With HSE06 hybrid DFT, we obtain for laihunite (Fe3Si2O8) a sizes of the largest moments within atomic spheres (Fe) of 4.03 μB and a sizes of the largest moments within atomic spheres (O) of 0.10 μB.
With HSE06 hybrid DFT, we obtain for Li2CaUCl8 (P-1) a sizes of the largest moments within atomic spheres (U) of 1.86 μB.
Calculations on MnGaO3 (Cmcm) with HSE06 hybrid DFT yield a sizes of the largest moments within atomic spheres (Mn) of 3.42 μB.
In experiments on CrI2 (Cmc21), the ordered moment is 2.95 μB (for Cr, 8 K, time-of-flight neutron powder diffraction). Calculations on CrI2 (C2/m) with HSE06 hybrid DFT yield a sizes of the largest moments within atomic spheres (Cr) of 3.71 μB.
With HSE06 hybrid DFT, we obtain for Ca2AgCuF8 (P-1) a sizes of the largest moments within atomic spheres (Cu) of 0.81 μB and a sizes of the largest moments within atomic spheres (Ag) of 0.63 μB.
With HSE06 hybrid DFT, we obtain for TlMnInF6 (P-31c) a sizes of the largest moments within atomic spheres (Mn) of 4.29 μB.
Calculations on Rb2CeCoO4 (I-4) with HSE06 hybrid DFT yield a sizes of the largest moments within atomic spheres (Co) of 2.50 μB.
With HSE06 hybrid DFT, we obtain for TlPbMnCl5 (C2/c) a sizes of the largest moments within atomic spheres (Mn) of 4.35 μB.
Calculations on ZrTi2Te4 (C2/m) with HSE06 hybrid DFT yield a sizes of the largest moments within atomic spheres (Ti) of 0.88 μB and a sizes of the largest moments within atomic spheres (Zr) of 0.33 μB.
Calculations on RbCoRhCl6 (C2) with HSE06 hybrid DFT yield a sizes of the largest moments within atomic spheres (Co) of 2.69 μB.
With HSE06 hybrid DFT, we obtain for Fr2AgCl4 (P4/mmm) a sizes of the largest moments within atomic spheres (Ag) of 0.39 μB and a sizes of the largest moments within atomic spheres (Cl) of 0.13 μB.
Calculations on Ag3Fe(AsO4)2 (C2/m) with HSE06 hybrid DFT yield a sizes of the largest moments within atomic spheres (Fe) of 4.10 μB.
With HSE06 hybrid DFT, we obtain for Na2FeAtO6 (P2_1/c) a sizes of the largest moments within atomic spheres (Fe) of 3.98 μB.
With HSE06 hybrid DFT, we obtain for Sr4YTi5O15 (C2/m) a sizes of the largest moments within atomic spheres (Ti) of 0.13 μB.
Calculations on TlCeMo2O8 (P-3m1) with HSE06 hybrid DFT yield a sizes of the largest moments within atomic spheres (Ce) of 0.94 μB.
Calculations on RbNaMoF6 (P-31c) with HSE06 hybrid DFT yield a sizes of the largest moments within atomic spheres (Mo) of 1.12 μB.